Co3 Ir2 (C2/m); r²SCAN; states at the Fermi level per eV per atom of its element (Co 3d): 1.10; states at the Fermi level per eV per atom of its element (Ir 5d): 0.86
hexagonal CrSi<sub>2</sub>, +1.5% [11-20] uniaxial strain; GW (G₀W₀@HSE06); calculated band gap: 0.76 eV; vs observed: unstrained CrSi2 (P6222): band gap = 0.35 eV
R-3 MnTiO3(0001) on C2/c ZnSiO3(100); r2SCAN+rVV10; shortest distance across: 2.02 Å
amorphous Sb25Se44S31; r2SCAN+rVV10; density: 4.303 g/cm³; mean bond length: 2.481 Å